Simulation summary

We ran DFT-PBE on NaBaBi [No. 186] and found that its net magnetic moment is 0.00 μB/atom. When TaNb3 [No. 123] is calculated with PET-OMat-S (machine-learned potential) (remark: without LO-TO splitting), the highest zone-center phonon frequency is 207 cm-1. We ran DFT-PBE on LuIr8 [I4/mmm] and found that its bulk modulus is 272 GPa. We ran DFT (r2SCAN) on TiP-type ZrAs (+1.2% biaxial strain in the (0001) plane) and found that its density of states within about 0.2 eV of the Fermi level is 0.340 states/eV per atom, its energy relative to the unstrained cell is 3.481 meV/atom and its mean in-plane stress, positive in tension is 2.214 GPa. When K2Na3LiSb2 [No. 160] is calculated with DFT (r2SCAN), the density is 3.01 g/cm³, the energy above competing phases is 28 meV/atom and the cohesive energy is 2.04 eV/atom. When TaRhCo2 [No. 123] is calculated with DFT (r2SCAN), the resistivity times mean free path, ρλ (in the basal plane) is 11.16 10⁻¹⁶ Ω m² and the resistivity times mean free path, ρλ (along c) is 10.19 10⁻¹⁶ Ω m². We ran DFT (r2SCAN) on LiCuFe2TeS3 [No. 17] and found that its density is 4.08 g/cm³ and its cohesive energy is 3.86 eV/atom. When MoP [No. 187] (+1.5% uniaxial strain along [1-100]) is calculated with DFT (LDA), the volume is 14.1 Å³/atom. Measurements on unstrained MoP (P-6m2) find a volume of 14.35 Å³/atom (diffraction).